| crystal | symmetry | case | theory | remark | result | lab value |
|---|---|---|---|---|---|---|
| Mn2ZnN | C2/m | - | r2SCAN | - | elastic modulus c$_{44}$ 73.3 GPa; elastic modulus c$_{55}$ 75.8 GPa; elastic modulus c$_{66}$ 75.0 GPa; elastic modulus c$_{15}$ -25.1 GPa; elastic modulus c$_{25}$ 18.3 GPa; elastic modulus c$_{35}$ -10.0 GPa | - |
| C$_{11}$H$_{21}$N$_{3}$ | Cc | - | r2SCAN+rVV10 | - | 2p-projected electron count per C site in the occupied bands 2.8; barycentre of the filled part of the C 2p band referenced to the valence band edge E$_{v}$ -6.10 eV; 1s-projected electron count per H site in the occupied bands 0.6; barycentre of the filled part of the H 1s band referenced to the valence band edge E$_{v}$ -6.04 eV; 2p-projected electron count per N site in the occupied bands 3.4; barycentre of the filled part of the N 2p band referenced to the valence band edge E$_{v}$ -5.08 eV | - |
| La5Se6 | C2/m | - | r2SCAN+rVV10 | - | average atomic basin volume of lanthanum from Bader analysis 23.1 Å^3; average atomic basin volume of selenium from Bader analysis 36.2 Å^3 | - |
| AuGaSe$_{2}$ | I$\bar{4}$2m | - | SevenNet-l3i5 (machine-learned potential) | - | single-crystal elastic constant C44 0.77 GPa; Voigt-Reuss-Hill Poisson ratio ν$_{VRH}$ 0.349 | - |
| NaClO$_{4}$·H$_{2}$O | C2/c | - | r2SCAN | - | optical dielectric constant 2.06; lattice contribution to the static dielectric constant 2.74; real part of the refractive index 1.43; birefringence 0.028; reflectance R (hν < E$_{g}$) 0.032; electronic polarizability 6.77 Å³ per formula unit | - |
| Br$_{12}$MnSn$_{5}$ | C2/m | - | r2SCAN+U+rVV10 | - | Curie-Weiss temperature θ$_{CW}$ -1.5 K | - |
| CaCo2Ge2 | I4/mmm | dilute Pd solute | r2SCAN | it replaces Co; with a chemical potential of -0.16 eV for the replaced atom | ΔH$_{sol}$ (elemental solute reference) -0.76 eV | - |
| Cd(H$_{2}$PO$_{3}$)$_{2}$·H$_{2}$O | P$\bar{1}$ | - | r2SCAN and r2SCAN+rVV10 | - | optical dielectric constant 2.59; lattice contribution to the static dielectric constant 3.42; real part of the refractive index 1.61; birefringence 0.070; reflectance R (hν < E$_{g}$) 0.055; electronic polarizability 13.4 Å³ per formula unit | - |
| ordered Cs$_{0.5}$Rb$_{0.5}$CaBi | P4mm | - | r2SCAN+rVV10 | - | root-mean-square displacement of Cs along one axis at 0 K 0.053 Å; root-mean-square displacement of Rb along one axis at 0 K 0.064 Å; root-mean-square displacement of Ca along one axis at 0 K 0.056 Å; root-mean-square displacement of Bi along one axis at 0 K 0.040 Å | - |
| GeVY(100) slab | P4/nmm | 9.6 Å film | PBEsol+DMFT | - | largest paramagnetic-state d-shell local moment at long times 0.906 Bohr magnetons; maximum equal-time d-shell moment 2.204 Bohr magnetons; QP mass enhancement 1.323 | - |
| MgP$_{2}$Ru$_{2}$ | I4/mmm | - | r2SCAN | - | V/N 14.8 Å^3/atom | - |
| Hf$_{5}$Zn$_{6}$Zr | Immm | - | r2SCAN | - | L* 80; CIE 1976 a* coordinate -2; CIE b* 1; chroma C* 2 | - |
| monolayer WSi2N4 on TiS2 | - | - | r2SCAN+rVV10 | - | unrelaxed work of separation W$_{sep}$ 0.306 J/m²; interfacial spacing 3.312 Å; work function Φ of the contact 5.910 eV; change in vacuum level upon adsorption of the 2D material -0.713 eV | - |
| CaAuGaAl2 | I4mm | - | PBEsol | - | ρ$_{0λ}$ along c 13.25 10⁻¹⁶ Ω m² | - |
| BaRuInP | P4/nmm | - | r2SCAN+rVV10 | - | Fermi-level DOS projected onto Ba 5d orbitals (per eV per Ba atom) 0.30; Fermi-level DOS projected onto Ru 4d orbitals (per eV per Ru atom) 0.17; Fermi-level DOS projected onto In 5s orbitals (per eV per In atom) 0.044; Fermi-level DOS projected onto In 5p orbitals (per eV per In atom) 0.38; Fermi-level DOS projected onto P 3p orbitals (per eV per P atom) 0.074 | - |
| Al$_{11}$LaRh | C2/m | - | r2SCAN | - | interband ε$_{2}$ at 0.5 eV 141; interband ε$_{2}$ at 0.75 eV 99; interband ε$_{2}$ at 1 eV 70; interband ε$_{2}$ at 1.25 eV 58; interband ε$_{2}$ at 1.5 eV 45; interband ε$_{2}$ at 2 eV 28 | - |
| Th3GeO4 | P4/mmm | - | PBEsol | - | V/N 17.1 Å^3/atom | - |
| BaSnV2O8 | P-3 | - | r2SCAN | - | wavenumber of the highest-lying longitudinal polar phonon 980 cm⁻¹ | - |
| ordered Hg$_{0.125}$Cd$_{0.875}$Te | F$\bar{4}$3m | electron transport | r2SCAN with spin–orbit coupling | The undoped crystal's own electrons and holes change the coefficient by 10 μV/K or more up to 10¹⁸ per cm³ at 900 K, and the second set's often at heavier doping and lower temperature too. Those values hang on the gap, and on giving electrons and holes the same relaxation time. r2SCAN usually makes a gap too narrow. HSE06 gives these bands a gap of 1.00 eV | largest ratio of power factor to scattering time at 300 K 1.0 ×10¹⁰ W/(m K² s); largest ratio of power factor to scattering time at 600 K 2.8 ×10¹⁰ W/(m K² s); largest ratio of power factor to scattering time at 900 K 5.0 ×10¹⁰ W/(m K² s) | - |
| Au$_{2}$LaSi$_{2}$Y | P$\bar{3}$m1 | - | r2SCAN | - | average atomic basin volume of lanthanum from Bader analysis 22.1 Å^3; average atomic basin volume of yttrium from Bader analysis 15.2 Å^3; average atomic basin volume of gold from Bader analysis 26.8 Å^3; average atomic basin volume of silicon from Bader analysis 20.4 Å^3 | - |
| Ce$_{6}$MnS$_{14}$Si$_{2}$ | P3 | - | r2SCAN | - | magnetic polarization J 0.24 T | - |
| Cl$_{12}$Fe$_{3}$Na | R3c | - | r2SCAN+U+rVV10 | - | E$_{f}$ -0.89 eV/atom | - |
| cubic perovskite BRh$_{3}$Y | - | - | r2SCAN | - | V/N 14.6 Å^3/atom | volume 14.44 Å³/atom (diffraction) |
| Mg$_{11}$RhY | C2/m | - | r2SCAN | - | E$_{f}$ -0.12 eV/atom | - |
| F$_{4}$NaTi | Pbcn | - | r2SCAN+U+rVV10 | - | E$_{f}$ -3.50 eV/atom | - |
| CaCs$_{4}$F$_{12}$Mg$_{3}$ | R$\bar{3}$m | at 300 K | r2SCAN | - | phononic part of the thermal conductivity 1.9 W/m-K; phonon thermal conductivity of the isotopically pure crystal 1.9 W/m-K; phonon thermal conductivity κ$_{ph}$ in grains of size 100 nm 1.5 W/m-K; lattice heat diffusivity 0.86 mm²/s; C$_{V}$ per unit volume 2.18 MJ/(m³ K); heat-capacity-weighted mean anharmonic linewidth relative to frequency (%) 3.2 | - |
| AgCl$_{6}$LaLi$_{2}$ | R3 | - | r2SCAN shifted to the HSE06 gap | - | ordinary refractive index at 589 nm 1.79; refractive index along the c axis at 589 nm 1.77 | - |
| C$_{18}$H$_{8}$N$_{4}$Te$_{2}$ | C2/m | -1% biaxial strain in the (001) plane | r2SCAN+D3(BJ) | - | V/N 10.7 Å^3/atom | - |
| Br$_{2}$CLu$_{2}$ | R$\bar{3}$m | - | r2SCAN+rVV10 | - | V$_{zz}$(Lu) 2.87 ×10²¹ V/m²; EFG asymmetry parameter η at the Lu site 0.00; Lu quadrupolar coupling constant C$_{Q}$ (absolute value) 242 MHz; highest ν$_{NQR}$(Lu) 52.0 MHz; V$_{zz}$(C) 0.113 ×10²¹ V/m²; EFG asymmetry parameter η at the C site 0.00 | - |
| Cu$_{3}$In$_{2}$ | Fddd | - | SevenNet-l3i5 (machine-learned potential) | without LO-TO splitting | highest-frequency Γ mode without LO–TO splitting 218 cm⁻¹ | - |
| Ta$_{4}$AlC$_{3}$(0001) (P6$_{3}$/mmc) on a LaTe(100) (Fm$\bar{3}$m) substrate | - | - | r2SCAN+rVV10 | - | work of separation (WoS) 1.99 J/m²; shortest interfacial contact distance 2.87 Å; ΔΦ (Ta$_{4}$AlC$_{3}$ relative to LaTe) 2.18 eV | - |
| C$_{5}$H$_{12}$N$_{2}$S | P2$_{1}$/c | - | MS0 | - | direction-averaged hole mass m$_{h}$ (harmonic mean) 3.450 mₑ | - |